Calculated properties

chalcopyrite GaAgTe$_{2}$ | r²SCAN+rVV10 | phononic thermal conductivity κ$_{ph}$ parallel to the crystallographic a axis at 300 K from the BTE at the r2SCAN level 1.59 W m-1 K-1 | κ$_{L}$ along b at 300 K (r2SCAN, phonon BTE) 1.59 W m-1 K-1 | lattice thermal conductivity κ$_{L}$ in the c direction at 300 K from the phonon BTE with the r2SCAN functional 1.53 W m-1 K-1 | r2SCAN BTE mean free path Λ$_{50}$ at 50% thermal conductivity accumulation at 300 K 42.9 nm | isotopically pure average lattice thermal conductivity at 300 K (r2SCAN, BTE) 1.58 W m-1 K-1 | fractional four-phonon contribution to the inverse lifetime of heat-carrying phonons at 300 K from Boltzmann transport theory at the r2SCAN level 27.0 % [experiment: thermal conductivity = 1 W/(m K) (chalcopyrite, 300 K)]
NaMgF3 (space group Pnma) | r2SCAN meta-GGA | ε$_{∞}$ 1.90 | lattice contribution to the permittivity ε$_{latt}$ 4.89 | index of refraction 1.38 | optical birefringence 0.001 | sub-bandgap reflectance 0.025 | electronic polarizability 3.07 Å³ per formula unit [experiment: refractive index = 1.364 (at 589 nm, 298 K, mean refractive index in sodium light), size of the birefringence = 0.003 (neighborite, at 589 nm)]
Ga$_{2}$Fe$_{2}$S$_{5}$ (space group P$\bar{3}$m1) | r²SCAN+rVV10 | E above hull 51 meV atom⁻¹ | cohesive energy (E$_{coh}$) 4.13 eV per atom | crystallographic density D$_{x}$ 4.02 g cm⁻³
Ba$_{2}$SiSe$_{5}$ (space group Cm) | r²SCAN+rVV10 and r²SCAN | elastic constant C$_{11}$ 51.4 GPa | elastic constant C$_{12}$ 24.1 GPa | elastic constant C$_{13}$ 25.1 GPa | elastic constant C$_{22}$ 72.0 GPa | elastic constant C$_{23}$ 12.7 GPa | elastic constant C$_{33}$ 49.4 GPa
TiSi$_{2}$O$_{6}$ (space group C2/c) | r2SCAN meta-GGA | dimensionless Fröhlich coupling strength for electrons 7.66 | average ħω_LO 96 meV
A15 SnTa$_{3}$ (110) surface | r2SCAN meta-GGA | surface energy γ 2.22 J m⁻²
Zn$_{3}$Be$_{3}$S$_{5}$Se (space group P3m1) | DFT (PBEsol) | frequency of the lowest Γ-point optical mode (negative values denote imaginary frequencies) 46.14 1/cm | ε$_{∞}$ (isotropic average) 5.908 | orientationally averaged refractive index in the long-wavelength limit 2.431 | optical birefringence (extraordinary minus ordinary) 0.037
AlMoO(PO4)2 (space group P4/ncc) | r²SCAN+U | elastic constant C$_{11}$ 104 GPa | elastic constant C$_{12}$ 11.5 GPa | elastic constant C$_{13}$ 4.8 GPa | elastic constant C$_{33}$ 59.0 GPa | elastic constant C$_{44}$ 18.1 GPa | elastic constant C$_{66}$ 88.3 GPa
ScAcO$_{2}$Se (space group P4mm) | r2SCAN meta-GGA | average volume per atom 20.5 Å³/atom
AlP (110) on a SiO$_{2}$ (100) [P4$_{1}$2$_{1}$2] substrate | r²SCAN+rVV10 with HSE06 band edges | band offset VBM(AlP) − VBM(SiO$_{2}$) 3.17 eV | band offset CBM(AlP) − CBM(SiO$_{2}$) -2.12 eV
amorphous ZrO2, Os on Zr's site | HSE06 hybrid DFT (remark: this method failed its lab check; a learned potential made the glass) | std. dev. of the +2/+1 charge transition level (above VBM, over sites) 0.26 eV | std. dev. of the +1/0 charge transition level (above VBM, over sites) 0.37 eV | std. dev. of the 0/-1 charge transition level (above VBM, over sites) 0.29 eV | std. dev. of the -1/-2 charge transition level (above VBM, over sites) 0.25 eV
SrMg2Rh2 (space group P4/mbm), neutral Sr vacancy, 30-atom cell, from the pure elements | DFT (PBEsol) | energy of formation 1.21 eV
Co$_{2}$MnHf (space group P4/mmm) | r²SCAN + SOC | total spin magnetisation (μ₀M_spin) 1.08 T
HgN$_{2}$Br$_{2}$ (space group C2/m) | HSE06 hybrid DFT | theoretical band gap E$_{g}$ 4.03 eV
skippenite (Bi2TeSe2) (space group R-3m) | strained cells' levels (r²SCAN, without spin-orbit coupling) | hole deformation potential 3.8 eV
SnLaBa$_{2}$S$_{5}$ (space group Cmc2$_{1}$), n-type conduction | r²SCAN + SOC (remark: The undoped crystal's own electrons and holes change the coefficient by 10 μV/K or more up to 10²¹ per cm³ at 300 K, up to 10²¹ at 600 K and up to 10²¹ at 900 K, and the second set's often at heavier doping and lower temperature too. Those values, of which some even have their sign reversed, hang on the overlap, and on giving electrons and holes the same relaxation time. r2SCAN can close a real gap. HSE06 gives these bands no gap) | Seebeck coefficient at 600 K and a carrier concentration of 1e+18 cm⁻³ 4 μV K⁻¹ | Seebeck coefficient at 600 K and a carrier concentration of 1e+19 cm⁻³ 4 μV K⁻¹ | Seebeck coefficient at 600 K and a carrier concentration of 1e+20 cm⁻³ 5 μV K⁻¹ | Seebeck coefficient at 600 K and a carrier concentration of 1e+21 cm⁻³ 12 μV K⁻¹
AgPt$_{4}$La$_{2}$P$_{3}$ (space group P$\bar{4}$m2) | r2SCAN meta-GGA | plasma frequency 3.47 eV | Fermi velocity v$_{F}$ (rms) 4.03 ×10⁵ m/s | electrical resistivity times electron MFP 18.5 ×10⁻¹⁶ Ω m² | ħω_p,min 2.37 eV | maximum Drude plasma frequency 3.90 eV | product of bulk resistivity and mean free path (ρ$_{0λ}$) along the optimal axis 15.2 ×10⁻¹⁶ Ω m²
Al$_{3}$ZnAu$_{4}$Y$_{2}$ (space group P$\bar{4}$m2) | r2SCAN meta-GGA | total DOS at the Fermi energy calculated with SOC 0.44 per eV per atom
Rh$_{4}$Fe$_{3}$Mg (space group Pmmm) | r2SCAN meta-GGA | average Bader charge of Mg 1.59 e | average Bader charge of Fe 0.67 e | average Bader charge of Rh -0.90 e
NiIr$_{7}$Fe$_{4}$ (space group P$\bar{3}$m1) | PBEsol+DMFT | largest screened d-shell local moment in the paramagnetic phase 1.946 μB | maximum instantaneous local moment of a d shell 2.484 μB
Pt$_{3}$NiMg$_{4}$ (101) surface (space group I4/mmm), terminated by Mg over Pt, Mg, Pt, Mg and Pt | r2SCAN meta-GGA | work function 3.78 eV
CuZn2AlSe4 (space group I-42m) | HSE06 hybrid DFT | theoretical E$_{g}$ (direct) 2.30 eV | theoretical E$_{gap}$ with SO coupling 2.23 eV
AuPdRb$_{5}$O$_{2}$ (space group P4/mmm) | r²SCAN+rVV10 | interband contribution to ε$_{2}$ at 3 eV 0.99 | interband contribution to ε$_{2}$ at 5 eV 3.2
Cs$_{5}$Br$_{4}$Cl (space group Immm) | r²SCAN+rVV10 | E above hull 44 meV atom⁻¹ | cohesive energy (E$_{coh}$) 3.19 eV per atom | crystallographic density D$_{x}$ 3.69 g cm⁻³